compound  symmetry  system  functional  remark  result  experiment
BiGaSbO6  P-31c  -  r²SCAN  -  E_form -1.52 eV per atom  -
F₇SnY  P2₁/c  point defect Tm_Y, Δμ at the growth limit of lowest defect ΔHf  r2SCAN with HSE06 band edges  further charges may be stable  formation energy in the 0 charge state with the Fermi level at the valence band maximum 0.13 eV  -
spinel MgO₄V₂  -  +1.6% [001] uniaxial strain, lateral dimensions fixed  LDA  not the ground state  density of states N(E) averaged over approximately EF ± 0.4 eV 0.669 states/eV per atom; spin polarization ratio near the Fermi energy 78.90 %; max. atomic spin moment ms 1.968 Bohr magnetons  MgO4V2 (Fd-3m): ordered moment 0.47 μB (for V, the component along c, at a low temperature, by neutron diffraction, on a single crystal)
Al₂Cu₄HfZn  P4/mmm  -  PBEsol  -  density of states N(E) averaged over approximately EF ± 0.2 eV 0.309 states/eV per atom; polycrystalline shear modulus in the Voigt-Reuss-Hill approximation 60.62 GPa; E_VRH 158.4 GPa; elastic tensor component C11 233.5 GPa; elastic tensor component C12 61.60 GPa; elastic tensor component C13 114.8 GPa  -
bcc Na  -  -  MS2  -  isotropic Poisson's ratio 0.320  Poisson's ratio 0.34 (bcc, 298 K)
Co₃Fe₂Mn  P4/mmm  biaxially strained by +2.4% in the (110) plane, cell otherwise fixed  PBEsol  -  lowest zone-center optical phonon frequency (negative if imaginary) 138.3 cm^-1  -
TiMo3Te8  Cm  Cl substituting for Te (site 1 of 4), 1 in 16  HSE06  doubtful: it includes the strain energy of another functional's geometry  ΔE_sub -1.41 eV  -
CoHf₂V₃  R3̄m  -  HSE06  -  density of states N(E) averaged over approximately EF ± 0.2 eV 0.294 states/eV per atom  -